Formula	Space group	System	experimental value	Method	Remark	Result
Y3CuO6	P-1	N on O's site, site 2i at 0.15 0.29 0.39	-	DFT-HSE06	-	(+3/+2) defect level above the top of the valence band 0.10 eV; (+3/+2) defect level below the bottom of the conduction band 2.15 eV; (0/-1) defect level above the top of the valence band 2.08 eV; (0/-1) defect level below the bottom of the conduction band 0.18 eV
BaCuF5	Immm	at 300 K	-	DFT-r2SCAN	-	percentage ratio of third-order to harmonic forces under classical thermal sampling 18; four-phonon scattering as a percentage of all scattering of heat-carrying phonons 24; Wigner coherence term as a percentage of total κL 19
YRuAl	P-6m2	-	-	DFT-HSE06	-	computed energy band gap 0.0 eV
ZnCa2O3	Cmc21, orthorhombic	300 K	-	DFT-r2SCAN	-	phonon frequency at 50% of cumulative κ_lat (grain size 100 nm) 93 cm-1; phonon frequency at 90% of cumulative κ_lat (grain size 100 nm) 223 cm-1
Al3InP2As2	P-4m2, tetragonal	ε_[110] = +1%, uniaxial	-	DFT-PBEsol	-	computed min. direct gap 1.192 eV
Mg2Y/4H-SiC(000-1) stack	-	-	-	DFT-r2SCAN	-	γ_int 0.98 J m⁻²
CuCo2Ti	P4/mmm, tetragonal	-	-	DFT-r2SCAN	metallic, and in good metals electrons carry most of the heat	ratio of bulk to shear moduli (K/G) 1.82; longitudinal acoustic velocity 6.31 km s⁻¹; transverse sound velocity 3.55 km s⁻¹; Debye sound velocity vD 3.95 km s⁻¹; Debye temperature 519 K; κL,min 1.5 W/mK
LaMgCuAu	F-43m	-	-	DFT-r2SCAN	-	number of electrons in occupied 5d states per La atom 2.9; centre of gravity of the occupied La 5d states with respect to the Fermi energy -2.24 eV; number of electrons in occupied 4f states per La atom 0.2; centre of gravity of the occupied La 4f states with respect to the Fermi energy -2.28 eV; number of electrons in occupied 3d states per Cu atom 9.8; centre of gravity of the occupied Cu 3d states with respect to the Fermi energy -2.76 eV
HfTaV4	F-43m	(311) surface	-	BEEF-vdW, on RPBE's structures	-	ΔE_CO* (BEEF-vdW) -3.32 eV
brannerite-type CuV2O6	C2/m	(010) surface, ending in CuV2O6 over CuV2O6, from the bulk band edges	-	DFT-HSE06	-	conduction band minimum below the vacuum level 4.9 eV
MgIn2CrF6	I4/mmm	-	-	r²SCAN+U	-	number of electrons in occupied 5s states per In atom 1.8; occupied In 5s band centre relative to the VBM -2.99 eV; number of electrons in occupied 5p states per In atom 0.5; occupied In 5p band centre relative to the VBM -6.02 eV; number of electrons in occupied 3d states per Cr atom 4.3; occupied Cr 3d band centre relative to the VBM -1.88 eV
GaPd2Ca6	Immm, orthorhombic	-	-	DFT-r2SCAN	-	ρλ product along the least favorable axis 46.9 ×10⁻¹⁶ Ω m²; degree of spin polarization of the current -13 %
Sn3La5Ba	P63/mcm, hexagonal	-	-	DFT-r2SCAN	-	magnetization 0.15 T; spin polarisation at the Fermi level 23 %
WMnP2	P63/mmc, hexagonal	-	-	DFT (LDA)	-	cell volume per atom 13 A^3/atom
CoFe6Mn	R-3m, rhombohedral	-	-	DFT-r2SCAN	-	width of the hyperbolic region 0.00 eV; mean imaginary dielectric constant ε₂ due to interband transitions at wavelengths of 800 to 2500 nm 34
Ti4VS8	R-3m	-	-	DFT-r2SCAN	-	⟨V_Bader⟩(Ti) 9.0 Å³; ⟨V_Bader⟩(V) 10.5 Å³; ⟨V_Bader⟩(S) 24.0 Å³
MnCo2CaO6	Cm, monoclinic	-	-	DFT-r2SCAN	-	formation energy from the elements -2.0 eV/atom
Mg3BN3	P4/mmm, tetragonal	Hg_{B} defect, site fraction 1/8	-	PET-OMat-S (machine-learned potential)	-	substitution energy 4.8 eV
Ni2PtPd	P4/mmm, tetragonal	-	-	DFT-HSE06	-	transverse wave speed cT in a polycrystalline solid 2.057 km s⁻¹; θD from the mean sound velocity 289.1 K
I-42d AgInS2(110) on I-42d CdSiAs2(110), fit 3	-	-	-	DFT-HSE06	this method missed its lab check	valence-band edge of AgInS2 above that of CdSiAs2 -0.81 eV; conduction-band edge of AgInS2 above that of CdSiAs2 -0.81 eV
kravtsovite (Ag2PdS)	-	-	-	DFT-r2SCAN	-	shear modulus μ 15.3 GPa; Young's modulus 43.4 GPa; Poisson's ratio 0.41; crystal density 8.46 g/cm³; incompressibility K 78.4 GPa; universal elastic anisotropy index 1.0
ZrHf3O8 (114) surface	I-42m, tetragonal	outermost layer a half-occupied layer of O, subsurface a half-occupied layer of O and 2 Hf, from the bulk band edges	-	DFT-HSE06	-	conduction band minimum below the vacuum level 2.9 eV
SrN2	Pa-3, cubic	-	-	DFT-r2SCAN	-	cell volume per atom 17 A^3/atom
Ga3Fe2Ti3	P-62m, hexagonal	-	-	DFT-PBEsol	-	computed energy band gap 0.0 eV
Ir3Ge7(100) (Im-3m)/Cu2CdGeTe4(001) (I-42m) stack	-	-	-	r²SCAN+rVV10	this method failed a lab check: work of separation	work of separation 1.06 J m⁻²
BiSCl	P21/m	-	BiSCl (Pnma): volume 25.33 Å³/atom (diffraction)	SCAN+rVV10	-	cell volume per atom 28 A^3/atom
CaZrSe3	P2/m	-	-	r²SCAN+rVV10	-	total magnetic moment per atom 0.0 μB per atom
InMg2AgSe4 (010) surface	Cm, monoclinic	-	-	r²SCAN+rVV10	-	surface formation energy 0.5 J m⁻²
SrLaCu2Sb2	P-3m1	-	-	r²SCAN+rVV10	-	electric field gradient (EFG) Vzz at antimony nuclei -5.84 ×10²¹ V/m²; antimony electric field gradient (EFG) asymmetry parameter 0.00; Sb quadrupolar coupling constant CQ (absolute value) 76.7 MHz; highest NQR transition frequency for Sb 23.0 MHz
CuPdScY	F-43m, cubic	-	-	DFT-r2SCAN	-	wavelength at the reflectance minimum 410 nm; R_min at the reflectivity dip 20 %
chalcopyrite GaCuS2 (110) surface	-	-	-	r²SCAN+rVV10	-	surface ionization energy 5.5 eV
Fe4Sr4O11	Pnnm, orthorhombic	-	-	DFT-HSE06	-	computed smallest direct gap 0.76 eV